Calculations on rhombohedral Pd4Ag (R-3m, rhombohedral) with PET-OMat-S (machine-learned potential) yield a lowest optical phonon at the zone centre (negative if imaginary) of 47.26 cm⁻¹.

Experiment gives Ba2YGaTe5 (Cmc21) a volume of 34.73 Å³/atom (153 K, diffraction). With DFT (PBEsol), we obtain for Ba2YGaTe5 (Cmc21) a volume of 34 Å³/atom.

Calculations on orthorhombic YMnGaO5 (Pbam, orthorhombic) with r2SCAN+U yield a mean Bader charge (Y) of 2.28 e, a mean Bader charge (Mn) of 2.02 e, a mean Bader charge (Ga) of 1.98 e and a mean Bader charge (O) of -1.26 e.

Calculations on In2Al3P2Sb3 (R3m) (at 1 GPa) with CAM-B3LYP yield a volume of 27 Å³/atom.

Calculations on cubic Ag3Zn4F12 (Im-3, cubic) with r2SCAN meta-GGA yield a plasma frequency of 0.39 eV, a rms Fermi velocity of 0.25 ×10⁵ m/s, a resistivity times mean free path of 91.6 ×10⁻¹⁶ Ω m² and a spin polarisation of current of -100 %.

With DFT (PBEsol), we obtain for orthorhombic Nb2AuB2 (Cmmm, orthorhombic) a lowest optical phonon at the zone centre (negative if imaginary) of 104.2 cm⁻¹.

With HSE06+SOC, we obtain for conduction electrons in orthorhombic Cu2HgGeTe2S2 (Fmm2, orthorhombic) a highest power factor over relaxation time (with a coefficient of at least 100 microvolt per K, 300 K) of 2.2 ×10¹⁰ W/(m K² s).

Calculations on orthorhombic Ag6AuZn5 (Immm, orthorhombic) with r2SCAN meta-GGA yield a unscreened plasma energy of free electrons of 8.09 eV, a least unscreened plasma energy over polarisations of 7.64 eV, a plasmonic quality −ε1/ε2 at 633 nm of 2.3, a sunlight absorbed by an opaque piece of 16 %, a daylight through a 10 nm film of 36 % and a width of hyperbolic range of 0.00 eV.

Calculations on a (10-11) slab of trigonal SrMg2H6 (P-31m, trigonal) (10.0 Å film) with LAK yield a surface electron affinity of 2.0 eV.

With PET-OMAD-S (machine-learned potential), we obtain for rhombohedral ordered PbMgS1.5Se0.5 (R-3m, rhombohedral) (on the lattice of Pb2Cd2S3Se) a lowest optical phonon at the zone centre (negative if imaginary) of 43.52 cm⁻¹.

Calculations on Zr6FeZn (C2/m) with r2SCAN meta-GGA yield a mean field temperature of 69 K, a Curie Weiss temperature of -33 K, a magnon bandwidth of 49 meV and a fastest magnon speed of 23 km/s.

Calculations on Pm-3n W(110) on P21/m ZrS3(001) with r2SCAN+rVV10 yield a shortest distance across of 2.36 Å and an interface dipole of 0.09 eV.

With DFT (PBEsol), we obtain for tetragonal Mg2Co2Ge (P4/mbm, tetragonal) a lattice constant a of 5.882 Å, a lattice constant c of 4.195 Å, a density of 5.471 g/cm³ and a mean distance to the nearest neighbour of 2.424 Å.

Calculations on LiSrMgSn2 (I-4m2) with r2SCAN meta-GGA yield a mean Bader basin volume (Li) of 4.0 Å³, a mean Bader basin volume (Sr) of 21.9 Å³, a mean Bader basin volume (Mg) of 8.8 Å³ and a mean Bader basin volume (Sn) of 50.2 Å³.

Calculations on cubic BaBe13 (Fm-3c, cubic) with r2SCAN meta-GGA yield a colour CIELAB (L*) of 74, a colour CIELAB (a*) of 3, a colour CIELAB (b*) of 1 and a colour CIELAB (C*) of 4.

With DFT (PBEsol), we obtain for a (010) slab of monoclinic WAlO4 (P2_1/c, monoclinic) (9.0 Å film) a surface energy of 1.1 J/m2.

Calculations on PtPdV6Si4 (Pm) with HSE06 hybrid DFT yield a density of states within about 0.4 eV of the Fermi level of 0.410 states/eV per atom.

With r2SCAN+U, we obtain for RbVP2O7 (P21/c) an electrons per atom (filled shells, Rb 4p) of 6.0, a band centre from the valence band top (filled shells, Rb 4p) of -9.92 eV, an electrons per atom (filled shells, V 3d) of 3.0, a band centre from the valence band top (filled shells, V 3d) of -2.27 eV, an electrons per atom (filled shells, P 3p) of 1.1 and a band centre from the valence band top (filled shells, P 3p) of -6.88 eV.

With r2SCAN meta-GGA, we obtain for tetragonal SrTaNO2 (P4mm, tetragonal) a hole mass (harmonic mean over directions) of 0.510 m_e.

Calculations on IrCu3 (R-3m) with r2SCAN meta-GGA yield an absorption of a small sphere in water (400 to 700 nm) of 16 μm²/μm³ and an absorption of a small sphere in water (700 to 1350 nm) of 4.1 μm²/μm³.

With r2SCAN meta-GGA, we obtain for RbZnSn3 (Cmcm) a bulk modulus of 38 GPa.

Calculations on RuGa2 (P4/mmm) with DFT (PBEsol) yield a bulk modulus of 146 GPa.

When LaMnSi2 (Cmcm) is measured, the saturation moment per atom is 0.45 μB (powder, 4.2 K, magnetisation extrapolated to infinite field). With r2SCAN meta-GGA, we obtain for orthorhombic LaMnSi2 (Cmcm, orthorhombic) a magnetic moment of 0.0 μB/atom.

Measurements on PbLu2S4 (phase not stated) find a density of 6.964 g/cm³ (orthorhombic, X-ray density). With r2SCAN+rVV10, we obtain for orthorhombic PbLu2S4 (Pnma, orthorhombic) a density of 7.01 g/cm³, an energy above competing phases of -19 meV/atom and a cohesive energy of 5.37 eV/atom.